Y2ZnGe3 (P6/mmm, #191) | r²SCAN | volume: 20.5 Å³/atom
Pnma GeSe(100)/P-3m1 PtS2(0001) stack | r²SCAN+rVV10 with HSE06 band edges | valence offset (film less substrate): 0.684 eV | conduction offset (film less substrate): 0.816 eV
sodalite-type Cd4Al6O12S | r²SCAN | powder d: 0.68 pm/V | largest d with pump and harmonic polarised alike: 0.93 pm/V | refractive index: 1.753 | Miller ratio: 0.077 pm/V
ScZr2Ti (Pmmn, #59) | r²SCAN | quadrupole coupling size (Ti): 8.81 MHz | highest NQR line (Ti): 1.89 MHz
Mg2Hf2Pt3 (R-3m, #166) | r²SCAN | mean Bader basin volume (Mg): 6.7 Å³ | mean Bader basin volume (Hf): 13.8 Å³ | mean Bader basin volume (Pt): 30.5 Å³
As2TeO8 (P2_1/c, #14) | r²SCAN+rVV10 | bulk modulus: 98 GPa
hexagonal antiperovskite Ba3SbN, missing antimony atom, in the growth regime where the defect forms most readily | r²SCAN+rVV10 with HSE06 band edges (remark: further charges may be stable) | formation energy with Fermi level at valence band top (charge +3): -0.45 eV | formation energy with Fermi level at valence band top (charge +2): -1.19 eV | formation energy with Fermi level at valence band top (charge +1): -0.66 eV | formation energy with Fermi level at valence band top (charge 0): 0.77 eV
ordered Bi2Te2.5S0.5 (Cm, #8) | r²SCAN+rVV10 (remark: with spin-orbit coupling) | energy above competing phases: 31 meV/atom
Ti3O4 (Fmm2, #42) | r²SCAN+U | electron density of states mass: 0.64 m_e | effective density of conduction states at 300 K: 1.3e+19 per cm³ | distance to the next conduction band of its spin: 0.23 eV | hole mass: 3.5 m_e | hole density of states mass: 6.8 m_e | effective density of valence states at 300 K: 4.5e+20 per cm³
LuTaO4 (I-4m2, #119) | SCAN+rVV10 | volume: 14.1 Å³/atom [expt.: LuTaO4 (P2/c): volume = 11.92 Å³/atom (diffraction)]
Ba2UCmO6 (Fm-3m, #225) | r²SCAN+U (remark: One compound that might be among its lowest competing phases, Ba17U11O42 (from the Materials Project, space group P-1, with 70 atoms in its primitive cell), went uncalculated, so the energy above the hull may be too low) | energy above hull: 0.0 meV/atom
Ba2Sr3LaTe6 (C2/m, #12) | r²SCAN+rVV10 | shear modulus: 22.3 GPa | Young's modulus: 56.0 GPa | Poisson ratio: 0.26 | density: 5.23 g/cm³ | hydrostatic bulk modulus: 38.4 GPa | universal anisotropy index: 1.7
Rb(O2)4F6 (P-1, #2) | r²SCAN+rVV10 | distance to the next valence band of its spin: 0.01 eV
AgZn/6H-SiC(000-1) Schottky contact | r²SCAN with HSE06 band edges (remark: this method failed its lab check) | electron barrier: 2.43 eV | hole barrier: 0.48 eV
Sc7CBr12 (R3, #146), (4-3-11) slab, terminated by Br (out of ScBr) over Br, ScBr (out of Sc2Br), Br, Sc (out of ScBr), Sc (out of Sc2Br), Br, Br, ScBr, C, Br, Sc (out of ScBr) and Br, from the bulk band edges | r²SCAN+rVV10 | surface electron affinity: 3.65 eV
Sr2RhZn3Ga4 (P-4m2) | r²SCAN | states at the Fermi level per eV per atom of its element (Sr 4d): 0.48 | states at the Fermi level per eV per atom of its element (Rh 4d): 0.78 | states at the Fermi level per eV per atom of its element (Zn 3d): 0.014 | states at the Fermi level per eV per atom of its element (Ga 4s): 0.062 | states at the Fermi level per eV per atom of its element (Ga 4p): 0.46